glassy Ti28.8Pb2.7Nb2.4O66.2 / r²SCAN+rVV10 (remark: a learned potential made the glass) / site-averaged Nb Born charge: 6.64 e / site-averaged O Born charge: -2.71 e / site-averaged Pb Born charge: 3.55 e / site-averaged Ti Born charge: 5.37 e
wurtzite AlN, diffusion of Al-site B via Al vacancies, -3 charge state / r2SCAN / (0 0 1) in-plane migration barrier: 1.95 eV / highest solute-jump saddle-point energy Esp: 1.54 eV / Em (3D, upper bound): 2.23 eV
zincblende AsGa, complex formed by Si replacing Ga and N replacing As / HSE06 (remark: shallow levels aren't counted) / highest stable charge state q_max: 1 e / most negative thermodynamically stable charge state: -1 e
orthorhombic Mo4Rh5V (Pmmm) / r2SCAN / real part of the relative permittivity at 633 nm: -4.7 / optical dielectric constant (imaginary part, 633 nm): 43
Li2MgHfO4 (P2/c) / r2SCAN / ρ: 5.86 g/cc / ΔE vs. competing phases: 43 meV/atom / cohesive energy Ec: 5.78 eV per atom
monoclinic N3WY (C2/c), W interstitial, growth conditions giving the lowest defect formation energy / r²SCAN with HSE06 band edges (remark: further charges may be stable) / E_form at the VBM (q = +6): -5.36 eV / E_form at the VBM (q = +5): -4.47 eV / E_form at the VBM (q = +4): -3.68 eV / E_form at the VBM (q = +3): -2.59 eV / E_form at the VBM (q = +2): -0.78 eV / E_form at the VBM (q = +1): 1.09 eV
CuAl0.125Ga0.875Te2 (I-42d), configurationally random alloy / HSE06 / calculated Eg (with SOC): 1.27 eV / calculated bowing parameter b of the energy gap: 0.50 eV
WMoS4 (P-6m2), (0001) surface, ending in S over Mo, from the bulk band edges / r²SCAN+rVV10 / surface ionisation energy: 5.39 eV
TaNi2Te2 (Pnma), Ni and Ta on each other's sites, charge: 0 / r²SCAN+rVV10 / close anti-site pair energy: 2.83 eV
tetragonal NbO25Ta9 (I-4) / r2SCAN / ordinary index of refraction no (E ⊥ c): 2.181 / refractive index for light polarized along the c axis: 2.114
hexagonal Ge3Mn5 (P6_3/mcm) / r²SCAN+rVV10 / maximum local magnetic moment: 3.42 Bohr magnetons / magnetization: 1.60 T / absolute spin polarisation at the Fermi level: 10 % / energy of the lowest non-ferromagnetic order relative to the ferromagnetic state: 18 meV per magnetic atom [measured: ordered moment 3.32 μB (for Mn, roughly, the larger of two Mn sites, at 5 K, by neutron diffraction, on a powder), saturation magnetisation 1.343 T (bulk material)]
YCu3S3 (R-3) / r2SCAN / CBM effective mass: 0.84 m₀
PdSe2O5 (C2/c), interstitial Pd / r²SCAN+rVV10 with HSE06 band edges / no. of unpaired electrons for defect charge +1: 1 / no. of unpaired electrons for defect charge 0: 0.00
cubic AsBr6HgRb2 (Fm-3m) / r²SCAN+rVV10 / cell volume per atom: 33.1 Å^3/atom
orthorhombic B4Rh5Sc2 (Fmmm) / r2SCAN / interband ε2 at 0.5 eV: 23 / interband ε2 at 0.75 eV: 27 / interband ε2 at 1 eV: 41 / interband ε2 at 1.25 eV: 33 / interband ε2 at 1.5 eV: 26 / interband ε2 at 2 eV: 22
orthorhombic Ag4Y3Zn4 (Immm) / r2SCAN / worst-axis resistivity scaling figure of merit ρ0 × λ: 17.5 ×10⁻¹⁶ Ω m²
Cs2KRhH6 (Fm-3m) / HSE06 / lowest Γ-point phonon frequency excluding acoustic modes (imaginary reported as negative): 67.10 cm-1
orthorhombic Sb4SrV3 (Fmmm), (001) surface / PBEsol / work function: 2.54 eV
monoclinic RbMnF4·H2O (C2/c) / r²SCAN+U / 300 K effective density of valence-band states NV: 1.3e+21 per cm³ / spacing between the uppermost valence band and the next one of like spin: 0.00 eV / absolute energy difference between the majority- and minority-spin VBMs: 0.39 eV
monoclinic IrNb3S8 (C2/c) / r²SCAN+rVV10 / elastic tensor component C44: 12.9 GPa / elastic tensor component C55: 15.6 GPa / elastic tensor component C66: 60.9 GPa / elastic tensor component C15: -7.1 GPa / elastic tensor component C25: 5.3 GPa / elastic tensor component C35: 0.0 GPa
orthorhombic S3Sb2, As replacing S (3-fold site), on 1 of 24 sublattice sites / HSE06+D3(BJ) (remark: doubtful: it includes the strain energy of another functional's geometry) / energy of substitution: 1.92 eV
orthorhombic PRbSe6 (Pca2_1) / revPBE (remark: it relaxed far from the starting structure) / formation energy from the elements: -0.33 eV per atom
tetragonal CaRu2Y3 (P4/mmm) / r2SCAN / interband ε2 at 3 eV: 8.5 / interband ε2 at 5 eV: 6.2
monoclinic C2H6Zn (P2_1/c), pressure: 0.5 GPa / HSE06+D3 / d_max from Zn to its first coordination shell: 1.935 Å / relative volume change: -5.455 %